Compound; Symmetry; System; Functional; Remark; Formation energy [eV/atom]; observed
barium magnesium fluoride; Cmc2_1; -; RPBE; -; -3.6; -
ordered Mg0.75Zn2.25As2; I2_12_12_1; -; r2SCAN+rVV10; -; -0.3; -
VCoRh2; P4/mmm; -; r²SCAN; -; -0.3; -
Rb5AuO2Te; P4/mmm; -; r2SCAN+rVV10; -; -1.2; -
MnCu3; I4/mmm; -; r²SCAN; -; 0.0; -
lithium niobate; R3m; -; MACE-MPA-0 (machine-learned potential); -; -2.6; LiNbO3 (hexagonal, R3c): formation enthalpy = -1365.2 kJ/mol (298 K)
C14H16CdCl4N2; P2_1/c; -; r2SCAN+rVV10; -; -0.3; -
V8Pt; I4/mmm; -; TM; -; -0.2; -
MgTi0.75Ge0.25O3; R-3; random alloy; r²SCAN; -; -3.0; -
PbCuF6; P-1; -; r2SCAN+U+rVV10; -; -2.0; -
SrRuPF; P4/nmm; -; r²SCAN; -; -2.3; -
Pd6AlSn; P4/mmm; -; r²SCAN; -; -0.5; -
LaRu; P6_3/mmc; -; r²SCAN; -; -0.2; -
Hg2Cd3Te5; R3m; -; SCAN; doubtful: it includes the strain energy of another functional's geometry; -0.3; -
CuAl2-type iron digermanide; -; -; SCAN+rVV10; -; 0.0; -
CsAlTiO4; F-43m; -; r²SCAN; -; -3.0; -
ordered Mn2In0.5Al0.5C; P-6m2; -; r²SCAN; -; -0.1; -
K3GaO3; C2/m; -; HSE06; -; -1.6; -
ZrRuSi; P-62m; -; r²SCAN; -; -1.0; -
CaCuScSe3; P2_1/m; -; r²SCAN; -; -1.6; -
ordered Ta0.5Nb0.5As0.5P1.5; Cm; -; r2SCAN+SOC; doubtful: it includes the strain energy of another functional's geometry; -0.7; -
LuScTa2O8; P2; -; MACE-MPA-0 (machine-learned potential); -; -3.4; -
Ca2MgF6; I4/mmm; -; PBEsol+D3(BJ); -; -3.7; -
YWO4; C2/c; -; OFR2; doubtful: it includes the strain energy of another functional's geometry; -2.8; -
MnPtTiO6; P-31c; -; r2SCAN+U; -; -1.9; -
In5N2P2As; R3m; -; HSE06; -; 0.0; -
K2PtNp3O12; R-3m; -; r2SCAN+U; -; -2.4; -
ordered Al0.4In0.6P0.8Sb0.2; R3m; -; LDA; -; -0.3; -
Ag3SiCl2F6; C2/m; -; r²SCAN; -; -2.0; -
Hg3HfSe2Cl6; P2_1/c; -; r2SCAN+rVV10; -; -1.3; -
rock-salt PbTe; Fm-3m; -; rev-vdW-DF2; -; -0.4; formation enthalpy = -70.6 kJ/mol (at 298 K)
Ba2PtCuSb2; P-6m2; -; r²SCAN; -; -1.0; -